Calculations on Cs2CuNi3F12 in R-3m with r2SCAN+U yield a formation energy of -2.3 eV/atom.
Calculations on the (11-20) surface of Cu4BiP10 in R3m with DFT (r2SCAN) yield a work function of 5.5 eV.
Calculations on BeAl2O4 (beryllium aluminum oxide) in Pnma with DD-RSH-CAM yield a calculated band gap of 10.4 eV. In experiments on it, the band gap is 9.0 eV (single crystal, 300 K, estimate from VUV reflection and luminescence excitation spectra).
With PET-MAD-S 1.6 (machine-learned potential), we obtain for a Na-on-Ca substitution in Ca2Pt3CuGa4 in P-4m2 (on 1 of 8 sublattice sites) a substitution energy of 1.5 eV.
Calculations on Cs3Rb2LiSb2 in R-3m with rev-vdW-DF2 yield a volume of 44 Å³/atom.
Calculations on Tl2BaTe2 in R-3m (temperature: 300) with Boltzmann equation in the hybrid HSE06+D3 yield a mean lattice thermal conductivity at 300 K by the Boltzmann equation in HSE06 of 0.92 W/(m K), a lattice thermal conductivity in its worst direction at 300 K by the Boltzmann equation in HSE06 of 0.87 W/(m K), a ratio of the best direction's lattice thermal conductivity to the worst's at 300 K by the Boltzmann equation in HSE06 of 1.16, a mean width of the phonons, as a share of their frequency, at 300 K by the Boltzmann equation in HSE06 of 4.40 % and a share of the lattice thermal conductivity that is tunnelling between modes at 300 K by the Boltzmann equation in HSE06 of 12.00 %.
With r2SCAN+U, we obtain for NiTe6O13 in R-3 (at 300 K) a lattice thermal conductivity (a) of 1.8 W/(m K), a lattice thermal conductivity (b) of 1.8 W/(m K) and a lattice thermal conductivity (c) of 1.6 W/(m K).
With DFT (r2SCAN), we obtain for LaBiO2Se in I4_1/amd a calculated band gap of 1.7 eV.